## CrAlF₆ [P4/mmm], spins parallel
DFT (PBEsol) results
unit-cell parameter a: 5.229 Å
lattice constant c: 3.720 Å
density ρ: 3.150 g/cm³
nearest-neighbor distance averaged over all atoms: 1.823 Å

## CaIrGa₆ [P4/mmm]
r2SCAN meta-GGA results
unit-cell parameter a: 4.233 Å
lattice constant c: 8.338 Å
density ρ: 7.232 g/cm³
nearest-neighbor distance averaged over all atoms: 2.598 Å
mean separation ⟨d⟩ between gallium and its 5 closest neighbors: 2.614 Å

## Nb₄W₂Mo₃ [P3̄m1]
r2SCAN meta-GGA results
unit-cell parameter a: 4.543 Å
lattice constant c: 8.389 Å
density ρ: 11.38 g/cm³
nearest-neighbor distance averaged over all atoms: 2.742 Å
minimum distance from W to its nearest neighbors: 2.704 Å
distance from W to its farthest first-shell neighbor: 2.835 Å

## Hf2Mo [Cmcm]
r2SCAN meta-GGA results
unit-cell parameter a: 3.382 Å
unit cell dimension b: 14.21 Å
lattice constant c: 4.929 Å
density ρ: 12.70 g/cm³
nearest-neighbor distance averaged over all atoms: 2.724 Å
minimum distance from Mo to its nearest neighbors: 2.704 Å

## A15 Ta₃Au
r2SCAN meta-GGA results
unit-cell parameter a: 5.209 Å
measured: a = 5.224 Å (A15)

## LiHFeAsO₅ [P1̄]
r2SCAN meta-GGA results
remark: not the ground state
unit-cell parameter a: 5.272 Å
unit cell dimension b: 5.498 Å
lattice constant c: 7.411 Å

## VRh [P4/mmm]
r2SCAN meta-GGA results
unit-cell parameter a: 2.719 Å
lattice constant c: 3.624 Å
density ρ: 9.534 g/cm³
nearest-neighbor distance averaged over all atoms: 2.642 Å
minimum distance from Rh to its nearest neighbors: 2.642 Å
distance from Rh to its farthest first-shell neighbor: 2.719 Å
measured: a = 2.749, c = 3.595 Å (diffraction)

## GdB₆ (gadolinium hexaboride) [Pm3̄m]
rev-vdW-DF2 results
unit-cell parameter a: 4.104 Å
measured: a = 4.13 Å (CaB6 type (D21))

## Ag₂CuGaF₆ [C2/m]
r2SCAN meta-GGA results
unit-cell parameter a: 6.732 Å
unit cell dimension b: 8.553 Å
lattice constant c: 4.976 Å
density ρ: 5.683 g/cm³
nearest-neighbor distance averaged over all atoms: 1.940 Å
cell angle beta (conventional cell): 109.2 deg

## Pt₂P₃N [P2₁], -4.5% uniaxial strain along [010]
r2SCAN meta-GGA results
unit-cell parameter a: 5.595 Å
unit cell dimension b: 5.288 Å
lattice constant c: 5.616 Å
density ρ: 9.936 g/cm³
nearest-neighbor distance averaged over all atoms: 2.013 Å
minimum distance from Pt to its nearest neighbors: 2.232 Å

## Hf₃Zr₂C₃N₂ [Cm], carbon-site phosphorus (P_C) (site 3 of 3), 1 in 9
r2SCAN meta-GGA results
unit-cell parameter a: 5.717 Å
unit cell dimension b: 3.301 Å
lattice constant c: 13.59 Å
average distance from the impurity site to the 6 nearest atoms: 2.478 Å
per-atom volume change ΔV/V0: 2.737 %

## La₄FeCuCo₂Ge₈ [Cm], at 7.5 GPa
r2SCAN meta-GGA results
unit-cell parameter a: 8.432 Å
unit cell dimension b: 8.304 Å
lattice constant c: 8.597 Å
density ρ: 7.818 g/cm³
nearest-neighbor distance averaged over all atoms: 2.516 Å
minimum distance from Ge to its nearest neighbors: 2.252 Å

## BaSrIrAl [Cm]
DFT (PBEsol) results
unit-cell parameter a: 7.451 Å
unit cell dimension b: 4.304 Å
lattice constant c: 8.736 Å
density ρ: 5.492 g/cm³
nearest-neighbor distance averaged over all atoms: 2.877 Å
mean separation ⟨d⟩ between aluminum and its 3 closest neighbors: 2.485 Å

## chalcopyrite cadmium tin arsenide, +1.6% biaxial strain in the (110) plane
DFT (PBEsol) results
unit-cell parameter a: 6.116 Å
lattice constant c: 12.19 Å
density ρ: 5.550 g/cm³
nearest-neighbor distance averaged over all atoms: 2.636 Å
minimum distance from As to its nearest neighbors: 2.634 Å
distance from As to its farthest first-shell neighbor: 2.658 Å
measured: unstrained CdSnAs2 (chalcopyrite, I-42d): a = 6.092 Å (X-ray diffraction), density = 5.72 g/cm³

## Ta2WVS8 [Pmm2]
r2SCAN+D3(BJ) results
unit-cell parameter a: 3.261 Å
unit cell dimension b: 12.22 Å
lattice constant c: 5.642 Å

## Ti2W2CoPt3Si8 [C2/m]
DFT (PBEsol) results
unit-cell parameter a: 9.598 Å
unit cell dimension b: 6.696 Å
lattice constant c: 8.485 Å
density ρ: 9.791 g/cm³
nearest-neighbor distance averaged over all atoms: 2.424 Å
cell angle beta (conventional cell): 124.0 deg